Simulation summary

* Sr$_{2}$ScTaO$_{6}$ (P4/mmm, tetragonal): HSE06 calculated smallest direct gap 2.823 eV
* La3Y2ScO9 (P3m1): HSE06 calculated smallest direct gap 4.955 eV
* TlCdAsBr$_{6}$(11$\bar{2}$0) slab (P312, trigonal), 6.9 Å slab: r2SCAN calculated smallest direct gap 3.179 eV
* ZnCd3STe3 (P3m1): PBE0+SOC calculated smallest direct gap 1.225 eV
* CaMgSe$_{2}$ (P4/mmm, tetragonal): B3LYP calculated smallest direct gap 2.692 eV
* ferroelectric lithium tantalate (R3c, rhombohedral), (10$\bar{1}$0) biaxial strain, ε = -0.8%: SCAN0 calculated smallest direct gap 6.457 eV [observed: unstrained LiTaO3 (R3c): smallest direct gap 4.9 eV (298 K)]
* NaSr$_{2}$InI$_{2}$Br$_{4}$ (P1, triclinic), at 2 GPa: LDA calculated smallest direct gap 3.161 eV
* In$_{3}$BP$_{3}$As (Amm2, orthorhombic): r2SCAN calculated smallest direct gap 0.332 eV
* ordered HfS$_{0.5}$Se$_{1.5}$ (P3m1, trigonal), (0001) biaxial strain, ε = -1%: GW (G0W0 from PBE) calculated smallest direct gap 2.076 eV [observed: unstrained HfS0.5Se1.5 (alloy, P-3m1): band gap 1.35 eV (300 K, optical absorption edge)]
* bismuth tungstate (Bi$_{2}$WO$_{6}$) (C2/m, monoclinic), uniaxial ε_[010] = -4.5%, ε$_{⊥}$ = 0: AK13 calculated smallest direct gap 2.472 eV
* K2Sr2AsP (P-4m2), on the lattice of K2Ba2AsP: TASK calculated smallest direct gap 2.634 eV
* TeSe$_{3}$O (P1, triclinic), (010) biaxial strain, ε = +1%: r²SCAN+D3(BJ)-ATM calculated smallest direct gap 1.627 eV
* BaMg$_{2}$Si$_{2}$O$_{7}$ (C2/c, monoclinic), +4.5% biaxial strain in (001), no Poisson relaxation: DSH calculated smallest direct gap 8.331 eV
* PbZn$_{3}$Se$_{2}$Te$_{2}$ (Pm, monoclinic): PBEsol calculated smallest direct gap 1.425 eV
* Ba$_{4}$PI$_{4}$Br (C2/m, monoclinic), (100) biaxial strain, ε = +1.6%: HSE06 calculated smallest direct gap 2.465 eV
* barium indate (Ba$_{2}$In$_{2}$O$_{5}$) (P4/mmm, tetragonal): PBEsol calculated smallest direct gap 0.854 eV [observed: Ba2In2O5 (Ima2): optical gap 2.94 eV (at an unstated temperature, by diffuse reflectance spectroscopy, on a polycrystal)]
* ordered Cd$_{0.75}$Hg$_{0.25}$S$_{0.5}$Te$_{0.5}$ (Pmm2, orthorhombic): PBE0 calculated smallest direct gap 1.721 eV
* strontium orthogermanate (Sr$_{2}$GeO$_{4}$) (P2$_{1}$/m, monoclinic), at 4 GPa: DD-PBE0+SOC calculated smallest direct gap 7.040 eV
* Ti$_{6}$Ga$_{2}$S (Fm$\bar{3}$m, cubic): HISS+SOC (remark: doubtful: the gap is so narrow that the bands may be crossed or inverted) calculated smallest direct gap 0.028 eV
* ScInAlN$_{3}$ (P3m1, trigonal), at 4 GPa: DD-PBE0 calculated smallest direct gap 3.164 eV
* Al$_{3}$BN$_{4}$ (P$\bar{6}$m2, hexagonal): HSE06 calculated smallest direct gap 3.485 eV
* wurtzite boron phosphide, -3% biaxial strain in (0001), no Poisson relaxation: M06-HF calculated smallest direct gap 7.591 eV [observed: BP (F-43m): smallest direct gap 4.25 eV (film, photo- and electroreflectance)]
* Zr$_{2}$TiS$_{3}$Se$_{3}$ (Cm, monoclinic), isolated sheet, 1 layer thick: HSEsol calculated smallest direct gap 1.006 eV
* ZnCd$_{5}$Se$_{2}$Te$_{4}$ (P3m1, trigonal): HSE06 calculated smallest direct gap 1.137 eV